Calculated properties

cristobalite-type boron phosphate (space group I-4)
functional: HSE06
computed least direct gap: 9.75 eV
computed band gap with spin-orbit coupling: 9.52 eV

vanadium disilicide (space group Fddd)
functional: r2SCAN
rms displacement at 298 K (V, a): 0.048 Å
rms displacement at 298 K (V, b): 0.054 Å
rms displacement at 298 K (V, c): 0.051 Å
rms displacement at 298 K (Si, a): 0.061 Å
rms displacement at 298 K (Si, b): 0.070 Å
rms displacement at 298 K (Si, c): 0.058 Å

cubic HoTl(100)/hexagonal Zr(0001) interface, coincidence cell 4
functional: r2SCAN+rVV10
work of separation: 2.78 J/m²
shortest distance across: 2.91 Å
contact potential: -0.900 eV

Rh8Zn5B4 (space group Cmmm)
functional: r2SCAN+SOC
remark: The undoped crystal's own electrons and holes change the coefficient by 10 μV/K or more up to 10²¹ per cm³ at 300 K, up to 10²¹ at 600 K and up to 10²¹ at 900 K, and the second set's often at heavier doping and lower temperature too. Those values hang on the overlap, and on giving electrons and holes the same relaxation time. r2SCAN can close a real gap
undoped conductivity over relaxation time (a, 300 K): 270 ×10¹⁸ per Ω m s
undoped conductivity over relaxation time (a, 600 K): 270 ×10¹⁸ per Ω m s
undoped conductivity over relaxation time (a, 900 K): 270 ×10¹⁸ per Ω m s
undoped conductivity over relaxation time (b, 300 K): 160 ×10¹⁸ per Ω m s
undoped conductivity over relaxation time (b, 600 K): 150 ×10¹⁸ per Ω m s
undoped conductivity over relaxation time (b, 900 K): 150 ×10¹⁸ per Ω m s

platinum digermanide (space group Pnnm)
functional: r2SCAN
volume: 17.7 Å³/atom
experiment: volume 17.39 Å³/atom (diffraction)

Sc2HfPt9 (space group P4/mmm)
functional: r2SCAN
field gradient Vzz (Sc): 0.15 ×10²¹ V/m²
field gradient's asymmetry (Sc): 0.00
quadrupole coupling size (Sc): 0.794 MHz
highest NQR line (Sc): 0.170 MHz
field gradient's asymmetry (Hf): 0.00

Y2V2Ge2C (space group I4/mmm)
functional: PBEsol
largest atomic moment: 0.30 μB
magnetisation: 0.00 T
size of the spin polarisation at Fermi level: 0.00 %
lead of parallel spins over the best other order: -5 meV per magnetic atom

Sn2TeS3 (space group C2/m), F on S's site, site 8j at 0.22 0.25 0.67, in the growth that favours it most
functional: r2SCAN+rVV10 with HSE06 band edges
remark: further charges may be stable
formation energy with Fermi level at valence band top (charge +1): -0.48 eV

silver molybdenum oxide Ag6Mo10O33 (space group P-1), Mo monovacancy, Wyckoff site 2i, x = 0.18, y = -0.0, z = 0.68
functional: r2SCAN with HSE06 band edges
remark: further charges may be stable
unpaired electrons (charge 0): 0.00
unpaired electrons (charge -1): 1
unpaired electrons (charge -2): 2
unpaired electrons (charge -3): 1
unpaired electrons (charge -4): 0.00
unpaired electrons (charge -6): 0.00

barium tantalum vanadium oxide Ba2TaVO6 (space group I4/mmm)
functional: r2SCAN+U
hole mass (in the ab plane): 7.4 m_e
hole mass (along c): 7.7 m_e

Rb2U3Po6 (space group C2/m)
functional: r2SCAN+rVV10
volume: 43.3 Å³/atom

ordered Sr0.5Ca0.5MnO3(010) slab (space group Pmc21), top layer 2 O, then O, from the bulk band edges
functional: r2SCAN+U
surface electron affinity: 5.33 eV

CuSbS3 (space group R-3)
functional: r2SCAN+D4
net moment: 0.00 μB/atom

PbCrSeO6 (space group C2)
functional: r2SCAN
hole mass (at 20° from the normal to the ab plane): 2.6 m_e
hole mass (along b): 6.0 m_e
hole mass (at 20° from a): 12 m_e

molybdenum trioxide (space group Pna21), interstitial H atom, growth conditions most conducive to defect formation
functional: r2SCAN with HSE06 band edges
remark: further charges may be stable
formation energy with Fermi level at valence band top (charge +1): -2.17 eV

barium aluminum titanium oxide BaAl2TiO6 (space group C2/c)
functional: r2SCAN
distance to the next valence band: 0.00 eV